crystal, symmetry, system, functional, remark, result, measured
MnCrOs2O5F3, Pmn21, -, r2SCAN meta-GGA, -, ρ 7.73 g cm⁻³; cohesive energy (E_coh) 5.22 eV per atom; Fermi-level density of states 0.16 per eV per atom, -
TiGeO4, No. 18, -, "r²SCAN, for one domain at 0 K", -, magnitude of the longitudinal piezoelectric coefficient d33 along c 0.0 pC/N, -
zinc-blende BeS, F-43m, +3% uniaxial strain along [111], PET-OMAD-S (machine-learned potential), -, lowest optical phonon frequency at Γ (imaginary shown as negative) 540.6 cm-1, -
GaBAsSb, No. 160, ε_biax = +1.6% in the (0001) plane, GGA-PBEsol, -, lowest optical phonon frequency at Γ (imaginary shown as negative) 70.20 cm-1, -
AlBN2, No. 115, ε_biax = +2% in the (110) plane, RPBE+D3, -, hole eff. mass (directional harmonic avg.) 0.700 m_e, -
NaI2F, P-6m2, -, r2SCAN meta-GGA, -, total (electronic + ionic) dielectric constant 14.7, -
LiHgInPb, No. 10, -, r2SCAN meta-GGA, -, formation energy from the elements -0.12 eV per atom, -
SnPtS2Se2, No. 12, "ultrathin sheet, 2-layer stack", vdW-DF2, -, energy of cleavage 0.32 J m-2, -
RhPSe, No. 198, -, r²SCAN+rVV10, -, total magnetic moment per atom 0.00 μB per atom, -
LiSr2PdH6, P4/mmm, no spin, r2SCAN meta-GGA, -, ρ 4.34 g cm⁻³; cohesive energy (E_coh) 2.89 eV per atom; Fermi-level density of states 0.165 per eV per atom, -
Y3AsS2, No. 71, -, r2SCAN meta-GGA, -, formation energy from the elements -2.15 eV per atom, -
BaAuSb, No. 187, -, "the learned potential PET-MAD, at its own relaxed structure and not DFT's", -, "volume V after geometry optimisation with a machine-learned force field 31.55 Å3/atom; ML-potential energy of formation for structures optimised with the same potential -1.056 eV per atom; formation energy with respect to competing phases, with relaxations and energies from the same ML interatomic potential 22 meV per atom", BaAuSb (P63/mmc): volume = 30.23 Å³/atom (diffraction)
MoO3, No. 130, -, DD-r²SCANH with spin-orbit coupling, -, "smallest vertical gap relative to the band gap Eg, both from DD-r2SCANH 0.02 eV", -
UPtGe, No. 194, -, r2SCAN meta-GGA, -, "largest site-resolved magnetic moment 2.36 μB; saturation magnetisation μ_0M_s 0.00 T; abs((N_↑ − N_↓)/(N_↑ + N_↓)) at EF 0.0 %; lowest energy among non-FM spin configurations, referenced to FM -29 meV per magnetic atom", -
ordered Hg0.5Zn0.5S, No. 156, ε_biax = -1% in the (10-10) plane, PW91, -, calculated minimum direct energy gap 0.474 eV, -
Ba3Rh4Pb4, No. 217, -, GGA-PBEsol, -, smallest principal value of the phonon-limited resistivity tensor at room temperature 112.57 μΩ-cm; ratio of the resistivity along the least conductive direction to that along the most conductive 1.00; Ziman resistivity ρe-ph at T = 77 K 23.38 μΩ-cm; phonon-limited TCR at room temperature 0.34 % per K; Drude relaxation time at room temperature 9.9 fs; PBEsol plasma energy 2.10 eV, -
beta-ZrNiH, No. 63, -, r2SCAN meta-GGA, -, ρ 7.29 g cm⁻³; E_hull (compound itself excluded from the hull) 82 meV per atom; cohesive energy (E_coh) 4.67 eV per atom; Fermi-level density of states 0.47 per eV per atom, -
Ta2NbRu3, P4/mmm, -, GGA-PBEsol, -, ρ0λ within the basal plane 10.36 10⁻¹⁶ Ω m²; ρ × λ parallel to the c axis 11.76 10⁻¹⁶ Ω m²; Poisson's ratio from the Hill-averaged bulk and shear moduli 0.351; polycrystalline P-wave velocity 5.133 km/s; transverse acoustic velocity vT in polycrystalline form 2.457 km/s; Debye temperature from elastic wave velocities 329.3 K, -
LiCdI3, No. 6, -, r²SCAN+rVV10, -, energy of exfoliation 13.1 meV Å⁻², -
Cs2GeI4Br2, No. 139, -, HSE06 hybrid DFT, -, calculated Eg 0.29 eV, -
NaTaN2, No. 166, ε_biax = -1.6% in the (11-20) plane, rev-vdW-DF2, doubtful, hole eff. mass (directional harmonic avg.) 0.375 m_e, -
SrPbCu2O4, No. 107, -, r2SCAN meta-GGA, -, "largest site-resolved magnetic moment 0.45 μB; saturation magnetisation μ_0M_s 0.00 T; lowest energy among non-FM spin configurations, referenced to FM -35 meV per magnetic atom", -
Tl3VO4, No. 186, -, r2SCAN meta-GGA, -, ρ 7.25 g cm⁻³; E_hull (compound itself excluded from the hull) 78 meV per atom; cohesive energy (E_coh) 4.39 eV per atom, -
PbCl2-type BaBr2, -, temperature: 300, r²SCAN+rVV10, -, "largest eigenvalue of κ_lat (r2SCAN, phonon BTE, T = 300 K) 0.67 W/m-K; directionally averaged lattice thermal conductivity κl at room temperature for a monoisotopic composition (Peierls–Boltzmann equation, r2SCAN) 0.64 W/m-K; Γ_4ph/Γ_total of heat-carrying phonons at room temperature (r2SCAN, BTE) 16 %; mean free path above which phonons carry half of the heat at room temperature (Boltzmann transport, r²SCAN) 4.6 nm", -